DFT results

C28H40O2 in P-1
functional: r²SCAN+rVV10
shear modulus: 6.2 GPa
Young's modulus: 15.5 GPa
Poisson ratio: 0.25
density: 1.17 g/cm³
hydrostatic bulk modulus: 9.5 GPa
universal anisotropy index: 3.7

HfZrNbS6 in P312, two-dimensional crystal, 4 layers thick
functional: HSEsol
calculated band gap: 0.00 eV

Ca3Pd2Au4 in C2/m
functional: r²SCAN
permittivity at 633 nm (ε1): -4.0
permittivity at 633 nm (ε2): 11

K2MnHfSe4 in P2/m
functional: r²SCAN+rVV10 shifted to the HSE06 gap
refractive index at long wavelengths: 2.52
electronic permittivity: 6.37
refractive index at 589 nm: 2.95
birefringence at long wavelengths: 0.295
birefringence at 589 nm: 0.776
onset of direct absorption at 1 per μm: 1.49 eV

ordered BaAg2In1.5Ga0.5 in P-4m2, +1% strain along [110], no Poisson relaxation
functional: r²SCAN
density of states within about 0.2 eV of the Fermi level: 0.646 states/eV per atom
energy relative to the unstrained cell: 0.377 meV/atom
uniaxial stress, positive in tension: 0.580 GPa

LaNbO4 in I41/a
functional: HSE
calculated band gap: 5.89 eV
measured: LaNbO4 (C2/c): optical gap = 4.35 eV (from a fit that allows for excitons, at an unstated temperature, by diffuse reflectance, on a powder)

Cd5HgSe4Te2 in P3m1
functional: PET-OMat-S+D3(BJ) (machine-learned potential)
lowest optical phonon at the zone centre (negative if imaginary): 17.20 cm⁻¹

LaAl2AcO6 in Fm-3m, temperature: 300, mass of: Ac, mass: 144.2
functional: Boltzmann equation in PET-MAD, on a structure that the potential relaxed and DFT didn't, with Ac's mass set to 144.2
share of the lattice thermal conductivity that is tunnelling between modes at 300 K by the Boltzmann equation in a learned potential, with one element's mass changed: 5.38 %
share of the heat-carrying phonons' scattering that is by four-phonon collisions at 300 K by the Boltzmann equation in a learned potential, with one element's mass changed: 8.5 %
free path beyond which half of the heat is carried at 300 K by the Boltzmann equation in a learned potential, with one element's mass changed: 7.8 nm
lattice thermal conductivity along a at 300 K by the Boltzmann equation in a learned potential, with one element's mass changed: 10.50 W/(m K)
lattice thermal conductivity along b at 300 K by the Boltzmann equation in a learned potential, with one element's mass changed: 10.50 W/(m K)
lattice thermal conductivity along c at 300 K by the Boltzmann equation in a learned potential, with one element's mass changed: 10.50 W/(m K)

indium orthoniobate in C2/m, Cl replacing O, lattice site 4i, frac. coords [0.13, 0, 0.99]
functional: r²SCAN with HSE06 band edges
remark: further charges may be stable
transition level above valence band (+1/0): 3.86 eV

Cl as an interstitial at the interface of SiO2 on Si(110), abrupt model, 1.59×10¹⁴ per cm²
functional: HSE
remark: another sort of site lies lower; a nearly equal site gives another shift; energies inside the oxide are probably several eV too high; a lone dopant may differ; an idealized interface; this method failed its lab check
energy relative to the main interface site (as an interstitial, in the interior of Si): 2.01 eV
energy relative to the main interface site (in place of O, in the interface): -1.24 eV
energy relative to the main interface site (as an interstitial, in the interface): 0.00 eV
energy relative to the main interface site (as an interstitial, in the interior of SiO2): 1.24 eV

K2Dy(CO3)(PO4) in P21/m
functional: r²SCAN
electron density of states mass: 0.59 m_e
effective density of conduction states at 300 K: 1.2e+19 per cm³
distance to the next conduction band: 1.10 eV

YScSbTe in R3m
functional: r²SCAN+rVV10
bulk modulus: 67 GPa

SrLaAuSi3 in Fmmm
functional: r²SCAN
interband ε2 (0.5 eV): 27
interband ε2 (0.75 eV): 17
interband ε2 (1 eV): 14
interband ε2 (1.25 eV): 12
interband ε2 (1.5 eV): 16
interband ε2 (2 eV): 16

ordered GaTe0.5Se0.5 in P63mc
functional: r²SCAN
remark: doubtful
mean electron mass: 0.15 electron masses

RbKP3 in Fmmm
functional: r²SCAN+rVV10
mean electron mass: 0.70 electron masses

Zr3MoRh2 in P4/mmm
functional: r²SCAN
plasma frequency: 4.29 eV
rms Fermi velocity: 4.43 ×10⁵ m/s
resistivity times mean free path: 12.9 ×10⁻¹⁶ Ω m²
lowest plasma frequency: 3.81 eV
highest plasma frequency: 4.50 eV
resistivity times mean free path along best axis: 11.2 ×10⁻¹⁶ Ω m²